Calculated properties

At the r2SCAN level, chalcopyrite cadmium silicon arsenide (#122) shows a r2SCAN-BTE phonon thermal conductivity at 300 K, maximised over all directions of 7.89 W/m-K and a r2SCAN lattice thermal conductivity for 50 nm grains normalized to the bulk value at 300 K of 31 %.

At the r2SCAN level, CaZn$_7$O$_8$ (#156) shows a r2SCAN-BTE phonon thermal conductivity at 300 K, maximised over all directions of 13.91 W/m-K.

At the r2SCAN+rVV10 level, 1T-tin(IV) selenide (#164) (temperature: 300) shows a r2SCAN-BTE phonon thermal conductivity at 300 K, maximised over all directions of 9.69 W/m-K, a direction-averaged phonon thermal conductivity of the isotopically pure crystal at 300 K from the Boltzmann transport equation with r2SCAN of 7.11 W/m-K, a four-phonon scattering rate of heat-carrying phonons normalized to their total rate at 300 K (Boltzmann equation, r2SCAN functional) of 4.8 %, a mean free path above which phonons carry half of the heat at 300 K (Boltzmann transport, r²SCAN) of 31.7 nm, a lattice thermal conductivity along the a axis at 300 K from the Boltzmann transport equation with r2SCAN of 9.69 W/m-K and a κ$_L$ along b at 300 K (r2SCAN, phonon BTE) of 9.69 W/m-K. Measurements on it find a thermal conductivity of 6.9 W/(m K) (single crystal, in the basal plane, 300 K, laser flash).

According to r2SCAN+rVV10, Cs2BiSb (P212121) (temperature: 300) has a r2SCAN-BTE phonon thermal conductivity at 300 K, maximised over all directions of 0.30 W/m-K, a direction-averaged phonon thermal conductivity of the isotopically pure crystal at 300 K from the Boltzmann transport equation with r2SCAN of 0.23 W/m-K, a four-phonon scattering rate of heat-carrying phonons normalized to their total rate at 300 K (Boltzmann equation, r2SCAN functional) of 16.0 %, a mean free path above which phonons carry half of the heat at 300 K (Boltzmann transport, r²SCAN) of 4.0 nm, a lattice thermal conductivity along the a axis at 300 K from the Boltzmann transport equation with r2SCAN of 0.18 W/m-K and a κ$_L$ along b at 300 K (r2SCAN, phonon BTE) of 0.30 W/m-K.

According to r2SCAN, half-Heusler MgNiSb (#216) (temperature: 300) (remark: without scattering by electrons; metallic, and in good metals electrons carry most of the heat; the lattice part leaves out scattering by electrons, so may be too high) has a r2SCAN-BTE phonon thermal conductivity at 300 K, maximised over all directions of 7.60 W/m-K, a direction-averaged phonon thermal conductivity of the isotopically pure crystal at 300 K from the Boltzmann transport equation with r2SCAN of 7.68 W/m-K, a lattice thermal conductivity along the a axis at 300 K from the Boltzmann transport equation with r2SCAN of 7.60 W/m-K, a κ$_L$ along b at 300 K (r2SCAN, phonon BTE) of 7.60 W/m-K and a c-axis lattice thermal conductivity at 300 K from the Boltzmann transport equation with r2SCAN of 7.60 W/m-K.

According to r2SCAN+rVV10, Be$_6$PdPtTe$_8$ (#25) (temperature: 300) has a r2SCAN-BTE phonon thermal conductivity at 300 K, maximised over all directions of 25.61 W/m-K, a direction-averaged phonon thermal conductivity of the isotopically pure crystal at 300 K from the Boltzmann transport equation with r2SCAN of 22.24 W/m-K, a four-phonon scattering rate of heat-carrying phonons normalized to their total rate at 300 K (Boltzmann equation, r2SCAN functional) of 7.9 %, a mean free path above which phonons carry half of the heat at 300 K (Boltzmann transport, r²SCAN) of 81.1 nm, a lattice thermal conductivity along the a axis at 300 K from the Boltzmann transport equation with r2SCAN of 25.61 W/m-K and a κ$_L$ along b at 300 K (r2SCAN, phonon BTE) of 24.57 W/m-K.

At the r2SCAN level, SnGeTe$_2$ (#160) (temperature: 300) shows a r2SCAN-BTE phonon thermal conductivity at 300 K, maximised over all directions of 1.83 W/m-K, a direction-averaged phonon thermal conductivity of the isotopically pure crystal at 300 K from the Boltzmann transport equation with r2SCAN of 1.56 W/m-K, a four-phonon scattering rate of heat-carrying phonons normalized to their total rate at 300 K (Boltzmann equation, r2SCAN functional) of 16.8 %, a mean free path above which phonons carry half of the heat at 300 K (Boltzmann transport, r²SCAN) of 7.2 nm, a lattice thermal conductivity along the a axis at 300 K from the Boltzmann transport equation with r2SCAN of 1.83 W/m-K and a κ$_L$ along b at 300 K (r2SCAN, phonon BTE) of 1.83 W/m-K.

At the r2SCAN+rVV10 level, hexagonal La2O2S (P-3m1) shows a r2SCAN-BTE phonon thermal conductivity at 300 K, maximised over all directions of 13.35 W/m-K.